Calculations on R3c BiAlO3(11-20) on Pm-3m SrTiO3(110) with r2SCAN+rVV10 yield a shortest distance across of 1.85 Å.

Calculations on In₄Sb₃P (Pmm2, #25) with r2SCAN+rVV10 yield an electrons per atom (filled shells, In 5s) of 1.1, a band centre from the Fermi level (filled shells, In 5s) of -6.17 eV, an electrons per atom (filled shells, In 5p) of 1.8, an electrons per atom (filled shells, Sb 5s) of 1.5, a band centre from the Fermi level (filled shells, Sb 5s) of -9.44 eV and an electrons per atom (filled shells, Sb 5p) of 3.5.

With DFT (r2SCAN), we obtain for a nearest-neighbor Al_Zn–Sn_Ga pair in InGaZnO₄ (P2/m, #10) (ordered alloy structure) a binding energy (positive if they attract) (Al_Zn(+1) + Sn_Ga(+1) → Al_Zn–Sn_Ga(+2)) of -0.33 eV.

With DFT (r2SCAN), we obtain for a nearest-neighbor Oᵢ–Oᵢ pair in 4H-SiC a binding energy (positive if they attract) (O_i(0) + O_i(0) → O_i–O_i(0)) of 1.12 eV and a binding energy (positive if they attract) (O_i(-2) + O_i(0) → O_i–O_i(-2)) of 1.39 eV.

Calculations on N_O in Sr₃CaO₄ (Cmmm, #65) (4h site at (0.26, 0, 0.5), under the most favorable growth conditions for the defect) with r2SCAN with HSE06 band edges yield a formation energy with Fermi level at valence band top (charge -1) of 3.45 eV.

Calculations on ZnAl₂O₄ spinel (biaxially strained by +3.6% in the (111) plane) with hybrid DFT (HSE06) yield a calculated smallest direct gap of 5.158 eV, a hole mass (harmonic mean over directions) of 0.881 m_e, an energy relative to the unstrained cell of 33.12 meV/atom and a mean in-plane stress, positive in tension of 14.93 GPa.

Calculations on KBe₂BO₃F₂ (R32, #155) with DFT-PBEsol yield a lowest optical phonon at the zone centre (negative if imaginary) of 77.99 cm⁻¹, a mean electronic relative permittivity of 2.221, a long-wavelength refractive index (mean over directions) of 1.490 and a birefringence (extraordinary less ordinary index) of -0.091. As measured, it has a refractive index of 1.492 (at 400 nm, in the basal plane) and a size of the birefringence of 0.08 (single crystal, at 200 nm).

With r2SCAN with HSE06 band edges, we obtain for Cu vacancy in Cu2ZnSnSeS3 (P1) (site 1a at 0.21 0.74 0.47) a transition level above valence band (0/-1) of 0.06 eV and a transition level below conduction band (0/-1) of 1.10 eV.

Calculations on RhBi2 (Pnnm) with r2SCAN+rVV10 yield a unscreened plasma energy of free electrons of 3.68 eV, a least unscreened plasma energy over polarisations of 3.20 eV, a lowest plasmon of 17.06 eV, a sunlight absorbed by an opaque piece of 45 %, a daylight through a 10 nm film of 15 % and a width of hyperbolic range of 0.00 eV.

Calculations on amorphous W59Cu29Al12 with DFT (r2SCAN) (remark: a learned potential made the glass; some cells are partly ordered) yield a density of 14.5 g/cm³.

Calculations on Hf2ZrS6 (C2/m) (at 300 K) with r2SCAN+rVV10 yield a frequency below which heat is carried in 100 nm grains (50%) of 61 cm-1 and a frequency below which heat is carried in 100 nm grains (90%) of 142 cm-1.

With BLYP, we obtain for NaCl-type YSb an isotropic shear modulus of 34.8 GPa, an isotropic Young's modulus of 86.1 GPa, an isotropic Poisson's ratio of 0.238, an elastic constant C11 of 125 GPa, an elastic constant C12 of 19.7 GPa and an elastic constant C13 of 19.7 GPa.

With r2SCAN+U+rVV10, we obtain for Cs₃TlV₂Cl₉ (C2/m, #12) an energy above hull of 49 meV/atom, a density of 3.93 g/cm³ and a formation energy with spin-orbit coupling of -1.809 eV/atom.

Calculations on a film of tetragonal BaCu₂O₂(100) on orthorhombic GdScO₃(110) with r2SCAN+rVV10 with HSE06 band edges (remark: 4f levels left out) yield a valence offset (film less substrate) of 1.75 eV and a conduction offset (film less substrate) of -1.95 eV.

Calculations on Sr₂BiVO₆ (Cmc2₁, #36) with DFT (r2SCAN) yield a depth of the self-trapped hole's level of 1.01 eV and a hole self-trapping energy of 0.44 eV.

Calculations on fcc Ni(111) on a rhombohedral YOF(0001) substrate with r2SCAN+rVV10 (remark: this method failed a lab check: work of separation) yield a work of separation of 0.55 J/m².

With hybrid DFT (HSE06), we obtain for MnSn5Br12 (C2/m) a calculated band gap of 2.92 eV.

With DFT (r2SCAN), we obtain for Cr₃FePd₁₂ (P4/mmm, #123) a nearest neighbours (Fe–Pd) of 2.71 Å, a nearest neighbours (Pd–Pd) of 2.71 Å and a nearest neighbours (Cr–Pd) of 2.75 Å.

With r2SCAN+rVV10, we obtain for the (101) BaInAs surface (Pnma, #62) a surface energy of 0.72 J/m2.

With r2SCAN+rVV10, we obtain for KAgScBr6 (C2) a calculated band gap of 0.40 eV.

With hybrid DFT (HSE06), we obtain for Ba₂SrBi₆Ta₆O₂₇ (Immm, #71) a calculated band gap with spin-orbit coupling of 3.12 eV.

With DFT (r2SCAN), we obtain for Mg₂Ir₃Zn₃ (Amm2, #38) a width of hyperbolic range of 0.00 eV and a mean interband ε2 from 800 to 2500 nm of 42.

Calculations on MoMnIrGe (F-43m, #216) with DFT (r2SCAN) yield an electrons per atom (filled shells, Mo 4d) of 5.6, a band centre from the Fermi level (filled shells, Mo 4d) of -2.71 eV, an electrons per atom (filled shells, Mn 3d) of 5.6, a band centre from the Fermi level (filled shells, Mn 3d) of -2.91 eV, an electrons per atom (filled shells, Ir 5d) of 8.1 and a band centre from the Fermi level (filled shells, Ir 5d) of -3.62 eV.

Calculations on Mg vacancy in Sr2MgSb2 (Cmc21) with r2SCAN+rVV10 with HSE06 band edges yield a unpaired electrons (charge +1) of 1, a unpaired electrons (charge -1) of 1 and a unpaired electrons (charge -2) of 0.00.

Calculations on Hf2ZrV9 (R-3m) with DFT (r2SCAN) yield a magnetisation of 0.017 T and a spin polarisation at Fermi level of -16 %.

Calculations on C₈H₁₀CuN₄O₆ (P-1, #2) with r2SCAN+rVV10 yield a volume of 9.1 Å³/atom.

With DFT (r2SCAN), we obtain for Sc₄MgPdAu₉ (I4, #79) a formation energy of -0.80 eV/atom.

Calculations on BaAg₂Cl₈ (I422, #97) with hybrid DFT (HSE06) yield a calculated band gap of 1.63 eV.

Calculations on TiNiPt₆ (P4/mmm, #123) with r2SCAN+SOC yield an orbital moments (spins along c, Ni) of 0.060 μB and an orbital moments (spins along a, Ni) of 0.060 μB.

With DFT-PBEsol, we obtain for the (103) YCu₂Si₂ surface (I4/mmm, #139) a work function of 4.21 eV.

Calculations on Zn2Hg4Se5Te (P3m1) with DFT-PBEsol yield an elastic constant C44 of 14.44 GPa, a Poisson's ratio (Hill average) of 0.359, a longitudinal speed of sound in a polycrystal of 3.146 km/s, a transverse speed of sound in a polycrystal of 1.474 km/s and an elastic Debye temperature of 163.6 K.

Calculations on Hf₂Ni₃Au (P4mm, #99) with DFT (r2SCAN) yield a resistivity times mean free path along worst axis of 26.9 ×10⁻¹⁶ Ω m².